Crystal & Symmetry & Case & Theory & Atomic volume [Å^3/atom] & experiment \\
\hline
Mg4P6As12S & I-43m & - & MACE-MPA-0 (machine-learned potential) & 26 & - \\
Zr3C2H & P-3m1 & no spin & DFT-r2SCAN & 13 & - \\
CdSnTeO6 & P321 & - & DFT-r2SCAN & 13 & - \\
In2Al3P4Sb & R3m & +1% biaxial strain in the (11-20) plane & DFT-PBEsol & 24 & - \\
Cu2ZnIn2Se5 & Cm & - & r2SCANh & 24 & - \\
MnIrCoGe & F-43m & at 3 GPa & PET-OMat-S (machine-learned potential) & 13 & - \\
gallium vanadate (GaVO4) & P3121 & - & r2SCAN+U & 15 & - \\
FeIr5 & Cmmm & +1.2% uniaxial strain along [100] & PET-OMat-S (machine-learned potential) & 14 & - \\
BaCF & C2/m & (001)-plane biaxial strain: -1.2% & PET-MAD-S 1.6 (machine-learned potential) & 21 & - \\
ThOs2SiC & Cmcm & - & SCAN & 16 & - \\
TaTiCo10 & Pmmm & - & DFT-PBEsol & 11 & - \\
Ge2STe & Cm & - & DFT-HSE06 & 24 & - \\
HfTaAl & Ima2 & - & DFT-HSE06 & 19 & - \\
C4H4O2 & P21 & - & HSE06+D3 & 10 & volume 10.46 Å³/atom (154 K, diffraction) \\
CsLiPbF6 & P312 & - & PBEsol+D3 & 19 & - \\
LaAl2Si2 & P-3m1 & - & MS2 & 21 & - \\